When the point defect Pm_Y in yttrium gallium sulfide YGaS3 (No. 40) is calculated with r2SCAN+rVV10 with HSE06 band edges (remark: 4f levels left out), the (+/0) charge transition level above the VBM is 0.15 eV and the (+/0) charge transition level below the CBM is 2.70 eV.

When a (100)-oriented film of Ti-Co-Al compound TiCo2Al2 (about 11 Å thick) is calculated with PBEsol, the lattice parameter along the a axis is 2.806 Å, the lattice constant b is 15.82 Å, the ⟨d_NN⟩ is 2.419 Å and the thickness excluding van der Waals radii is 9.835 Å.

When Sr2La2Cr3MoO12 (11-3) (No. 12) (terminated by 4 O, with O beneath) is calculated with r2SCAN+U, the site-projected magnetic moment of the outermost Cr atoms is 2.25 μB and the site-projected magnetic moment of the outermost Mo atoms is 0.41 μB.

We ran r2SCAN on Zr substituting for In in chalcopyrite AgInS2 (I-42d) (1 in 8) and found that its lattice parameter along the a axis is 5.875 Å, its cell length c is 11.46 Å, its mean dopant–neighbour distance over the 4 closest atoms is 2.462 Å and its volume change per atom is 0.432 %.

When epsilon-TiO (+4.5% biaxial strain in the (0001) plane, other dimensions held) is calculated with r2SCAN, the lowest zone-center optical phonon frequency (negative if imaginary) is 237.9 cm-1.

When the (011) surface of copper tin telluride Cu2SnTe3 (No. 44) is calculated with r2SCAN+rVV10, the E_surf is 0.5 J/m².

When the hafnium sulfide HfS2 (No. 194) is calculated with HSE06 with spin–orbit coupling, the 900 K conductivity-to-relaxation-time ratio (undoped) is 0.00022 ×10¹⁸ per Ω m s.

We ran r2SCAN+rVV10 on the sodium lanthanum neptunium selenide Na4LaNp3Se8 (No. 166) and found that its VBM offset between the two spin channels is 1.66 eV and its E_CBM(opposite spin) − E_CBM is 0.44 eV.

We ran r2SCAN on the La-Hf-Ni compound LaHfNi10 (No. 47) and found that its net spin moment with SOC is 3.28 μB per formula unit.

When the Co-Ni compound CoNi (No. 221) is calculated with LAK, the magnetic moment per atom is 1.3 μB/atom. As measured, CoNi (Fm-3m) has a saturation moment per atom of 1.2 μB (extrapolated to 0 K and infinite field, magnetic induction).

When conduction-band electrons in rubidium zinc phosphide RbZn4P3 (No. 123) is calculated with r2SCAN with spin–orbit coupling (remark: The undoped crystal's own electrons and holes change the coefficient by 10 μV/K or more up to 10¹⁸ per cm³ at 600 K and up to 10¹⁹ at 900 K, and the second set's often at heavier doping and lower temperature too. Those values hang on the gap, and on giving electrons and holes the same relaxation time. r2SCAN usually makes a gap too narrow. HSE06 gives these bands a gap of 0.96 eV), the peak relaxation-time-normalized power factor at 300 K is 5.6 ×10¹⁰ W/(m K² s), the peak relaxation-time-normalized power factor at 600 K is 11 ×10¹⁰ W/(m K² s) and the peak relaxation-time-normalized power factor at 900 K is 15 ×10¹⁰ W/(m K² s).

We ran r2SCAN on Sc6SiS5 (010) (No. 12) (Sc2S2-terminated, with Sc2SiS beneath) and found that its isotropic surface stress f (tensile positive) is 1.2 N/m.

We ran HSE06 on K2Fe4Cm2O11 (No. 65) and found that its largest site-projected moment magnitude in the curium atomic spheres is 6.55 μB, its maximum absolute local magnetic moment on Fe (atomic-sphere integration) is 3.71 μB and its maximum absolute local magnetic moment on O (atomic-sphere integration) is 0.12 μB.

When ScHf2InN (P4/mmm) is calculated with r2SCAN, the Hf–N nearest-neighbor distance is 2.21 Å, the Sc–N nearest-neighbor distance is 2.25 Å and the Sc–In nearest-neighbor distance is 3.13 Å.

When Ca2AgGaSe4 (I-42m) is calculated with LDA, the enthalpy of formation is -1.0 eV atom⁻¹.

We ran r2SCAN on the yttrium germanide YGe3 (No. 63) and found that its F_vib(50 K) is 26 meV/atom, its F_vib(100 K) is 22 meV/atom, its F_vib(200 K) is 0.0 meV/atom, its F_vib(298 K) is -32 meV/atom, its F_vib(600 K) is -176 meV/atom and its F_vib(1000 K) is -427 meV/atom.

When orthorhombic MnNiSi is calculated with r2SCAN, the magnetic moment per atom is 1.0 μB/atom. Experimentally, it has a saturation moment per atom of 0.8733 μB (saturation magnetization).

When the (0001) surface of Fe-Be compound FeBe2 (No. 156) is calculated with r2SCAN (remark: on the first side of (0001), next to Be), the r2SCAN E_act for surface dissociation of N2 (gas-phase initial state) is 0.50 eV.

When the thallium magnesium tin sulfide Tl2MgSnS4 (No. 121) is calculated with r2SCAN+rVV10, the zz component of the Tl electric-field-gradient tensor in its principal axis system is -3.11 ×10²¹ V/m², the thallium electric field gradient (EFG) asymmetry parameter is 0.51, the zz component of the Mg electric-field-gradient tensor in its principal axis system is -1.01 ×10²¹ V/m², the magnesium electric field gradient (EFG) asymmetry parameter is 0.00, the magnitude of C_Q(Mg) is 4.85 MHz and the highest ν_NQR(Mg) is 1.45 MHz.

When Cs2PdI2Br4 (I4/mmm) is calculated with r2SCAN with spin–orbit coupling (remark: The undoped crystal's own electrons and holes change the coefficient by 10 μV/K or more up to 10¹⁹ per cm³ at 600 K and up to 10²⁰ at 900 K, and the second set's often at heavier doping and lower temperature too. Those values, of which some even have their sign reversed, hang on the gap, and on giving electrons and holes the same relaxation time. r2SCAN usually makes a gap too narrow. HSE06 gives these bands a gap of 1.02 eV), the Seebeck coefficient along a at zero doping and T = 600 K is 148 uV/K, the Seebeck coefficient along a at zero doping and T = 900 K is 151 uV/K, the c-axis Seebeck coefficient α_c (undoped, T = 300 K) is -770 uV/K, the c-axis Seebeck coefficient α_c (undoped, T = 600 K) is -471 uV/K and the c-axis Seebeck coefficient α_c (undoped, T = 900 K) is -364 uV/K.

We ran r2SCAN on ZrCr2 on α-Ga2O3(0001) and found that its γ_int is -4.14 J/m².

We ran r2SCAN+rVV10 on the cesium copper bromide CsCu2Br3 (No. 63) and found that its zz component of the Cs electric-field-gradient tensor in its principal axis system is 3.36 ×10²¹ V/m², its cesium electric field gradient (EFG) asymmetry parameter is 0.58, its magnitude of C_Q(Cs) is 0.278 MHz, its highest ν_NQR(Cs) is 0.058 MHz, its zz component of the Cu electric-field-gradient tensor in its principal axis system is -2.23 ×10²¹ V/m² and its copper electric field gradient (EFG) asymmetry parameter is 0.50.

We ran r2SCAN on the cesium tungsten oxide CsW2O6 (No. 227) and found that its maximum on-site magnetic moment is 0.23 μB, its magnetization is 0.08 T and its energy gain of the FM state over the most stable alternative spin configuration is 11 meV per magnetic atom.

We ran r2SCAN+rVV10 on a CuPN2(100)/Na3Sb(0001) stack and found that its minimum atom–atom distance between film and substrate is 2.29 Å.

We ran r2SCAN+rVV10 on the (01-11) surface of Os-Ir compound OsIr2 (No. 164) and found that its E_surf is 3.1 J/m².

When Ba2SrSiO5 (No. 140) is calculated with HSE03 (remark: doubtful: it includes the strain energy of another functional's geometry), the Ba3SiO5–Sr3SiO5 mixing energy (I4/mcm endmembers as reference) is 54.55 meV/atom.

When Ho2OSeF2 (No. 176) is calculated with r2SCAN, the wavenumber shift per unit pressure of the highest-lying mode is 3.9 cm-1/GPa, the Grueneisen coefficient of the highest-lying vibrational mode is 0.71, the minimum mode Grüneisen parameter for frequencies at or above 50 cm-1 is 0.6 and the bulk modulus of elasticity is 102 GPa.

When Co3Sb4O6F6 (02-21) (No. 146) (terminated by a half layer of O2F2, with Sb beneath, from the bulk band edges) is calculated with r2SCAN+U, the conduction band minimum below the vacuum level is 3.3 eV.

When the magnesium lanthanum nickel phosphide MgLaNi2P2 (No. 164) is calculated with OFR2, the V/N is 16 Å^3/atom.

When a La2O2S(01-11)/monoclinic BiVO4(11-1) stack is calculated with r2SCAN+rVV10, the separation work is 0.635 J/m², the minimum atom–atom distance between film and substrate is 2.11 Å and the interface dipole is -0.157 eV.

When LaBiTeO6 (No. 19) is calculated with r2SCAN, the enthalpy of formation is -2.0 eV atom⁻¹.

When C30H28B2N2O4 (P-1) is calculated with r2SCAN+rVV10, the shear modulus is 5.1 GPa, the modulus of elasticity in tension is 13.6 GPa, the negative ratio of transverse to axial strain is 0.33, the volumetric mass density is 1.43 g/cm3, the bulk modulus B is 12.0 GPa and the universal anisotropy index A^U is 3.1.